First-principles data

At the DFT-r2SCAN level, CaRh₂Al₉ (No. 191) shows a calcium electric field gradient (V_zz) of -0.83 ×10²¹ V/m², a Ca-site field-gradient asymmetry parameter of 0.00, an absolute value of the nuclear quadrupole coupling constant of calcium of 0.817 MHz, a maximum calcium nuclear quadrupole resonance (NQR) frequency of 0.175 MHz, a rhodium electric field gradient (V_zz) of -2.20 ×10²¹ V/m² and a Rh-site field-gradient asymmetry parameter of 0.00.
According to r2SCAN+U, CuCo(PO₄)₂ (No. 11) has a hull distance of 77 meV per atom and a ρ of 3.64 g/cc.
According to DFT-r2SCAN, Mg3ZnO4 (P-43m) (at 300 K) has a median MFP of heat-carrying phonons of 68 nm, a κ-weighted median phonon speed of 4.4 km/s and a median lifetime of the phonons responsible for heat conduction of 17 ps.
At the DFT-HSE06 level, CaTi₅O₁₁ (No. 62) shows a calculated lowest direct bandgap of 4.59 eV, a ρ of 3.77 g/cc and an energy above the convex hull of competing phases of -1 meV per atom.
According to r2SCAN+rVV10 and r2SCAN, C₄H₂N₅O₆Rb (No. 7) has a maximum squared thickness-shear coupling factor of 6.6 %, a highest e_31,f under substrate clamping of 0.22 C/m2 and a largest energy harvesting figure of merit e_31,f²/ε of 1.2 GPa.
At the DFT-r2SCAN level, BaScS2F (P4/mmm) shows a static ε_r of 23.0.
According to HSE06+SOC, valence-band holes in LuSF (No. 166) has a Seebeck coefficient (1e+18 cm⁻³ doping, 600 K) of 588 uV/K, a Seebeck coefficient (1e+19 cm⁻³ doping, 600 K) of 392 uV/K, a Seebeck coefficient (1e+20 cm⁻³ doping, 600 K) of 216 uV/K and a Seebeck coefficient (1e+21 cm⁻³ doping, 600 K) of 82 uV/K.
According to DFT-r2SCAN, the TaNb₃In₂C₂ (101̄0) surface (No. 156) has a surface energy per unit area of 1.87 J m⁻².
At the r2SCAN+rVV10 level, amorphous Ge24Se60S16 (remark: a learned potential made the glass) shows a mass density of 3.80 g/cc.
At the DFT-r2SCAN level, Zr₆CoGa₂H₁₀ (No. 190) shows a product of resistivity and electron mean free path along the least favourable axis of 116 ×10⁻¹⁶ Ω m².
At the r2SCAN+SOC level, BaSrGe (Pnma) (remark: The undoped crystal's own electrons and holes change the coefficient by 10 μV/K or more up to 10¹⁸ per cm³ at 300 K, up to 10¹⁹ at 600 K and up to 10²⁰ at 900 K, and the second set's often at heavier doping and lower temperature too. Those values, of which some even have their sign reversed, hang on the gap, and on giving electrons and holes the same relaxation time. r2SCAN usually makes a gap too narrow. HSE06 gives these bands a gap of 0.36 eV) shows a Seebeck coefficient S of the undoped material at room temperature of -40 uV/K, a Seebeck coefficient S of the undoped material at 600 K of -31 uV/K and a Seebeck coefficient S of the undoped material at 900 K of -52 uV/K.
According to rev-vdW-DF2, Sb₄As₂TeS₃ (No. 8) has a DOS within ~0.2 eV of E_F of 0.028 states/eV per atom.
According to DFT-r2SCAN, LiBa₂RuO₆ (No. 225) has a cell length a of 8.061 Å.
According to DFT-r2SCAN, CaIn₂ (No. 194) has a ρ of 5.53 g/cc, an energy above the convex hull of competing phases of -120 meV per atom, a cohesive energy per atom of 2.89 eV atom⁻¹ and a density of states at the Fermi energy of 0.13 per eV per atom.
According to DFT-r2SCAN, perovskite BaZrS₃ (No. 62) has a net magnetic moment μ of 0.00 μ_B/atom.
At the DFT-r2SCAN level, the CaLaSn (001) surface (No. 139) (outermost layer La, subsurface Sn) shows an isotropic surface stress f (tensile positive) of 1.0 N/m.
According to DFT-HSE06, HgNiPuO6 (C2/c) has a calculated energy gap of 2.30 eV.
At the DFT-r2SCAN level, Ni₂SnAs (No. 59) shows an incompressibility of 138 GPa.
At the r2SCAN+SOC level, MnPdCu₆ (No. 187) shows a spin magnetization of 0.50 T.
According to r2SCAN+U, CoAs2O6 (P-31m) (at 300 K) has a median MFP of heat-carrying phonons of 49 nm, a κ-weighted median phonon speed of 3.9 km/s and a median lifetime of the phonons responsible for heat conduction of 12 ps.
At the r2SCAN+rVV10 level, a random solid solution of PbₓMg₁₋ₓS (x = 0.109) (No. 225) shows a volume of 18.5 Å³ per atom.
At the DFT-HSE06 level, C₈H₁₂CdN₈O₄ (No. 14) shows a calculated lowest direct bandgap of 4.44 eV and a calculated energy gap including spin-orbit interaction of 4.03 eV.
According to r2SCAN+rVV10, P (No. 164) has an in-plane (ab) hole effective mass of 4.2 m_e and a hole effective mass along c of 0.20 m_e. In the lab, P (black phosphorus, Cmce) shows a hole mass of 0.166 m_e (single crystal, cyclotron mass, field perpendicular to bc plane, 10.4 meV, cyclotron resonance). In the lab, P (orthorhombic black phosphorus, Cmce) shows a hole mass of 0.065 m_e (along c, 300 K, ARPES).
According to DFT-r2SCAN, Y₂Sc₄Si₃O₂ (No. 139) has an average QTAIM atomic volume of Y of 16.8 Å³, an average QTAIM atomic volume of Sc of 10.9 Å³, an average QTAIM atomic volume of Si of 33.9 Å³ and an average QTAIM atomic volume of O of 12.9 Å³.
At the DFT-r2SCAN level, SrLaO₄ (No. 12) (C2/m ordering, 54% unlike pairs) shows a ΔE_f of -2.49 eV atom⁻¹.
According to diffusion Monte Carlo on cohesion (with LDA's fixed nodes, against r2SCAN), Sr(OH)₂ (No. 62) has a DMC correction to the cohesive energy of -0.05 eV atom⁻¹.
According to r2SCAN+rVV10, Sb2O2ClF (P-1) has an incompressibility of 25 GPa.
At the DFT-r2SCAN level, Y₃FeNi₂ (No. 123) shows a volume of 18.8 Å³ per atom.
According to DFT-r2SCAN, AgCrTeO6 (Cc) (at 300 K) has a median MFP of heat-carrying phonons of 30 nm, a κ-weighted median phonon speed of 2.7 km/s and a median lifetime of the phonons responsible for heat conduction of 11 ps.
According to r2SCAN+rVV10, K₂SnS₃ (No. 62) has a volume of 28.1 Å³ per atom.
According to DFT (LDA), NaMgLa₂ (No. 25) has a DOS within ~0.2 eV of E_F of 0.915 states/eV per atom and an average electron speed at the Fermi level of 3.838 10⁵ m/s.
At the DFT (LDA) level, ZnAl₂Te₄ (No. 111) shows a calculated minimum direct band gap of 1.387 eV.